At the rigid-ion Morse (force field) level, α-PbO2-type SnO2 [Pbcn] shows an atomic volume of 11.8 Å3/atom. As measured, SnO2 (P42/mnm) has a volume of 11.92 Å³/atom (diffraction).
According to r²SCAN+rVV10, Mn4Rh4IrSb [R3m] has an atomic volume of 14.4 Å3/atom.
At the r2SCAN meta-GGA level, LaCl3 [P63/mmc] shows an atomic volume of 24.6 Å3/atom.
At the GGA-PBE level, La2Ir3PtSi4 [P-4m2] shows an atomic volume of 17.8 Å3/atom.